Simulation summary

Compound & Symmetry & Theory & Result & measured \\
\hline
KBiHf2O6 & R3, no. 146 & HSE06 & calculated lowest direct bandgap 4.90 eV & - \\
Li2ZnGeO4 & Pc, no. 7 & HSE06 & calculated lowest direct bandgap 5.09 eV; mass density 4.12 g/cm³; energy above the convex hull of competing phases -36 meV/atom & - \\
PtBr2 & Pnnm, no. 58 & HSE06 & calculated lowest direct bandgap 2.53 eV & - \\
β-TeI & - & r²SCAN+rVV10 & calculated lowest direct bandgap 1.05 eV & TeI (α, P-1): optical gap 1.32 eV (single crystal, 300 K, allowed transition, optical absorption) \\
UB2O6 & Cm & HSE06 & calculated lowest direct bandgap 4.83 eV & - \\
NaAlTe2 & I4/mcm, no. 140 & HSEsol & calculated lowest direct bandgap 2.03 eV; mass density 4.51 g/cm³ & - \\
Hg2P2Se6 & P-1, no. 2 & HSE06 & calculated lowest direct bandgap 2.00 eV & - \\
ZrVF6 & Fm-3m, no. 225 & HSE06 & calculated lowest direct bandgap 3.56 eV; mass density 3.13 g/cm³ & - \\
Na3VSe3S & R3c & HSE06 & calculated lowest direct bandgap 1.52 eV & - \\
sulvanite Cu3NbSe4 & P-43m, no. 215 & HSE06 & calculated lowest direct bandgap 2.79 eV; mass density 5.27 g/cm³ & smallest direct gap 2.45 eV (powder, optical absorption) \\
CsCrBrCl2 & Cc & r²SCAN+rVV10 & calculated lowest direct bandgap 0.23 eV & - \\
KLuCdPo3 & Cmcm, no. 63 & HSE06 & calculated lowest direct bandgap 1.52 eV & - \\
Cr2NbO5F & P1, no. 1 & r²SCAN+rVV10 & calculated lowest direct bandgap 1.97 eV & - \\
C2H2N2Se & Cmcm, no. 63 & r²SCAN+D4 & calculated lowest direct bandgap 3.05 eV & - \\
Sb2O3 & Pccn & HSE06 & calculated lowest direct bandgap 2.91 eV & optical gap 3.3 eV (orthorhombic) \\
RbAuTe & Pmma, no. 51 & HSE06 & calculated lowest direct bandgap 1.52 eV & - \\